r2SCAN linear response, Monte Carlo run on La2NiO4 (I4/mmm) finished: antiferromagnetic ordering temperature T_N from linear-response exchange parameters = 271 K [experimental value: La2NiO4 (Cmce): Néel temperature = 320 K (roughly, in a field of 1 T, by SQUID magnetometry, on a single crystal)]
r2SCAN+U run on BiCrO4 (P6_222, #180) finished: density = 5.38 g/cm^3, energy relative to competing phases = 130 meV per atom, D(EF) = 0.08 per eV per atom
vdW-DF3-opt2 run on TaSeS2 (P2_1/m, #11) finished: total magnetic moment per atom = 0.0 μ_B/atom
r2SCAN meta-GGA run on Ca2EuSiO5 (P4mm, #99) finished: bulk modulus B0 = 147 GPa
r2SCAN meta-GGA run on Gd3Tm3AuBi2 (P-62m, #189) finished: density = 10.36 g/cm^3, energy relative to competing phases = -23 meV per atom, D(EF) = 0.45 per eV per atom
DFT (PBEsol) run on beta-NaN3, uniaxial [0001] strain of +1% (remark: doubtful) finished: wavenumber of the lowest-lying optical phonon at the Brillouin zone centre (negative if imaginary) = 122.4 cm⁻¹
r2SCAN meta-GGA run on Ag2Cd (R-3m, #166) finished: electronic density of states near the Fermi level (within about 0.2 eV) = 0.266 states/eV per atom, ħω_p (directional average) = 8.254 eV, ωp (basal plane) = 8.050 eV, ωp ∥ c = 8.648 eV, ⟨ρλ⟩ (orientational average) = 10.20 10⁻¹⁶ Ω m², (ρλ)_ab = 10.35 10⁻¹⁶ Ω m²
r2SCAN meta-GGA run on SmAu4Cd3 (Im-3m, #229) finished: density = 12.85 g/cm^3, energy relative to competing phases = 159 meV per atom, D(EF) = 0.39 per eV per atom
anisotropic Eliashberg theory in PBEsol run on ScTiCN (R3m, #160) finished: critical temperature within the anisotropic Migdal–Eliashberg formalism = 0.0 K
r2SCAN meta-GGA run on CaCr2Se4 (Fd-3m, #227) finished: largest atomic magnetic moment = 3.03 μ_B, saturation magnetization = 0.41 T, magnetic energy difference ΔE = E_other − EFM (lowest-energy other order) = 29 meV per magnetic atom
DFT (PBEsol) run on kotulskite (PdTe) (P63/mmc) finished: bulk resistivity × MFP, c direction = 6.761 10⁻¹⁶ Ω m²
r2SCAN meta-GGA run on TiNiB (Cmcm) finished: total magnetic moment per atom = 0.0 μ_B/atom